Computed values

r²SCAN predicts that Ba5Mg2Zn in Pbam has a volume of 45 Å³/atom. GGA-PBEsol gives tin(IV) oxide in Ama2 a volume of 22 Å³/atom. When SnO2 (P42/mnm) is measured, the volume is 11.92 Å³/atom (diffraction). r²SCAN predicts that Cu6TeSe2 in C2/c has a volume of 18 Å³/atom. PET-OMAD-S (machine-learned potential) predicts that SrAuIn2Ge in I4mm has a volume of 24 Å³/atom.